Compound & Space group & Case & Theory & Remark & Result & experiment \\
\hline
La3PdZn & C2/m & - & r2SCAN & - & nearest-neighbour Zn–Zn distance 2.46 Å; nearest-neighbour Pd–Pd distance 3.00 Å; d_NN(La–Pd) 3.01 Å; nearest-neighbour La–La distance 3.11 Å & - \\
Rb2ScInCl6 & R-3 & neutral H interstitial, 30-atom cell, from the pure elements & HSE06 & - & E_form 1.69 eV & - \\
CuPaSn2S5 & Cmc21 & - & r2SCAN+rVV10 & - & energy above hull (E_hull) 29 meV/atom; cohesive energy of the solid 4.66 eV atom⁻¹; mass per unit volume 5.45 g/cc; formation energy per atom including spin-orbit coupling -0.962 eV atom⁻¹ & - \\
AsS5Cl & P1, #1 & - & r2SCAN+rVV10 & - & CBM effective mass 1.50 mₑ & - \\
LuAP (LuAP) & - & - & r2SCAN & - & calculated band-gap energy 6.74 eV & - \\
CuScSnTe2Se & Cmcm, #63 & - & r2SCAN & - & Se-site V_zz -10.8 ×10²¹ V/m²; electric field gradient asymmetry η at the selenium nucleus 0.41 & - \\
ZnNiScO4 & C2/c, #15 & - & r2SCAN+U & - & magnitude of the Ni quadrupole coupling constant 14.0 MHz; frequency of the uppermost Ni NQR line 7.04 MHz; Sc-site V_zz -2.94 ×10²¹ V/m²; electric field gradient asymmetry η at the scandium nucleus 0.15; magnitude of the Sc quadrupole coupling constant 15.7 MHz; frequency of the uppermost Sc NQR line 3.35 MHz & - \\
La2Au2Zn & P4/mbm, #127 & - & r2SCAN & - & La-site V_zz 2.53 ×10²¹ V/m²; magnitude of the La quadrupole coupling constant 12.6 MHz; frequency of the uppermost La NQR line 2.70 MHz; Zn-site V_zz 2.26 ×10²¹ V/m²; electric field gradient asymmetry η at the zinc nucleus 0.00 & - \\
Sr3Fe2PdO9 & P-3m1 & - & r2SCAN+U & - & local magnetic moment on Fe 3.47 μB; local magnetic moment on Pd 0.29 μB & - \\
a-Al0.38Hf0.37Zr0.25O0.87N0.63 & - & - & r2SCAN+rVV10 & a learned potential made the glass & mass density ρ_m 6.654 g/cc; modulus of elasticity 160.695 GPa; cation coordination number (mean) 5.380; mean nearest-neighbour bond distance 2.057 Å; E_form -2.646 eV atom⁻¹ & - \\
wolframite-type nickel molybdate & P2/c, #13 & -1% biaxial strain in the (001) plane & PBEsol & not the ground state; without LO-TO splitting & ω_max(Γ) 786 cm⁻¹ & unstrained NiMoO4 (P2/c): highest zone-centre phonon 852 cm⁻¹ (polycrystal, 295 K, Raman spectroscopy) \\
ScPaTe4 & C2/m, #12 & - & r2SCAN+rVV10 & - & occupied Te 5s band centre relative to the VBM -10.29 eV; Te 5p orbital occupancy per atom 4.3; occupied Te 5p band centre relative to the VBM -1.89 eV & - \\
KNiPuBr6 & P-31c, #163 & - & r2SCAN+U & - & formation energy per atom -1.53 eV atom⁻¹ & - \\
Li2CdSiSe4 & I-42m, #121 & - & r2SCAN & - & hole conductivity effective mass (directional harmonic mean) 1.266 mₑ & - \\
TaPd5Ag2 & I4/mmm, #139 & - & r2SCAN & - & average volume per atom 15.7 A^3/atom & - \\
MnPd3Cu4 & I4/mmm, #139 & - & r2SCAN & - & Fermi-level DOS projected onto Mn 3d orbitals (per eV per Mn atom) 0.23; Fermi-level DOS projected onto Pd 4d orbitals (per eV per Pd atom) 0.35; Fermi-level DOS projected onto Cu 3d orbitals (per eV per Cu atom) 0.14 & - \\
AlAs0.5Sb0.5/In0.375Ga0.625As0.8125Sb0.1875 on InP(001) & - & - & HSE06+SOC & - & conduction band offset of In0.375Ga0.625As0.8125Sb0.1875 with respect to AlAs0.5Sb0.5 -0.810 eV; valence band offset of AlAs0.5Sb0.5 with respect to In0.375Ga0.625As0.8125Sb0.1875 -0.252 eV; calculated E_g(AlAs0.5Sb0.5) 1.566 eV; calculated E_g(In0.375Ga0.625As0.8125Sb0.1875) 0.505 eV & - \\
SrBi2O3(TeO3) & R3 & - & r2SCAN & - & average on-site force constant of Sr 110 N/m; average on-site force constant of Bi 204 N/m; average on-site force constant of Te 432 N/m; average on-site force constant of O 142 N/m & - \\
Y3NiGa3Ge2 & P-62m, #189 & - & r2SCAN & - & unscreened Drude ħω_p 3.46 eV; minimum Drude plasma frequency over polarization directions 3.41 eV; lowest volume plasmon energy E_p 14.95 eV; solar absorptance at zero transmittance 47 %; daylight transmission at 10 nm thickness 20 %; hyperbolic bandwidth 0.00 eV & - \\
BaLaCrO4 & I4mm, #107 & - & r2SCAN+U & - & Bader volume averaged over Ba sites 21.3 Å^3; Bader volume averaged over La sites 18.7 Å^3; Bader volume averaged over Cr sites 7.6 Å^3; Bader volume averaged over O sites 12.8 Å^3 & - \\
Cs6BaI8 & R-3, #148 & - & r2SCAN+rVV10 & - & d_NN(Ba–I) 3.42 Å; d_NN(Cs–I) 3.82 Å & - \\
Cu12Ga3Ge & P4/mmm & - & r2SCAN & - & modulus of rigidity (G) 48.9 GPa; modulus of elasticity 132 GPa; Poisson's ratio 0.35; mass per unit volume 8.89 g/cc; bulk modulus 147 GPa; A_U 1.8 & - \\
AgMg(110) on ZrO2(101) (tetragonal zirconia structure) & - & - & r2SCAN+rVV10 with HSE06 band edges & - & n-type SBH 1.10 eV & - \\
ScCuGe & P-62m & holes & r2SCAN+SOC & The undoped crystal's own electrons and holes change the coefficient by 10 μV/K or more up to 10²¹ per cm³ at 300 K, up to 10²¹ at 600 K and up to 10²¹ at 900 K, and the second set's often at heavier doping and lower temperature too. Those values, of which some even have their sign reversed, hang on the overlap, and on giving electrons and holes the same relaxation time. r2SCAN can close a real gap. HSE06 gives these bands no gap & thermoelectric power at 600 K and a carrier density of 1e+18 cm⁻³ -15 μV/K; thermoelectric power at 600 K and a carrier density of 1e+19 cm⁻³ -15 μV/K; thermoelectric power at 600 K and a carrier density of 1e+20 cm⁻³ -15 μV/K; thermoelectric power at 600 K and a carrier density of 1e+21 cm⁻³ 7 μV/K & - \\